DFT results

r2SCAN predicts that KLaScOsO6 [#1] has a net moment of 0.0 μB per atom.
PBEsol gives Ca2Tb3Si3 [#193] a density of 5.39 g/cm³ and a states at Fermi level of 0.56 per eV per atom.
Experimentally, unstrained BaAu2 (P6/mmm) has a = 4.804, c = 4.119 Å (diffraction). PBEsol predicts that BaAu2 [P6/mmm] (+1% biaxial strain in the (10-10) plane) has a lattice constant c of 4.169 Å, a density of 10.72 g/cm³, a mean distance to the nearest neighbour of 2.978 Å, a shortest distance from Au to its first shell of neighbours of 2.756 Å, a longest distance from Au to its first shell of neighbours of 2.758 Å and a strain normal to the (10-10) plane of -1.063 %.
r2SCAN gives Ru2MnIn [#225] a density of 10.36 g/cm³, an energy above competing phases of 106 meV/atom, a cohesive energy of 4.59 eV/atom and a states at Fermi level of 0.66 per eV per atom.
r²SCAN+rVV10 gives Cd2SiTe4 [I-4] a volume of 32 Å³ per atom.
LDA+SOC gives HfZr2N3 [#164] a calculated band gap of 0.0 eV.
r²SCAN+rVV10 gives Bi2SnSe4 [#12] (remark: without LO-TO splitting) a top optical phonon of 164 cm⁻¹.
r2SCAN predicts that NaLaMgTeO6 [P21/m] has a density of 5.61 g/cm³, an energy above competing phases of -14 meV/atom and a cohesive energy of 5.02 eV/atom.